At the PET-OMat-S+D3(BJ) (machine-learned potential) level, SO3 (space group P21/c, No. 14) (ε_biax = +1% in the (001) plane) shows a V/N of 14 A^3/atom. Experiment gives unstrained SO3 (P21/c) a volume of 13.78 Å³/atom (diffraction).
At the r2SCAN meta-GGA level, LiRaYS3 (space group Cmcm, No. 63) shows an average on-site force constant of Li of 63 N/m, an average on-site force constant of Ra of 63 N/m, an average on-site force constant of Y of 135 N/m and an average on-site force constant of S of 92 N/m.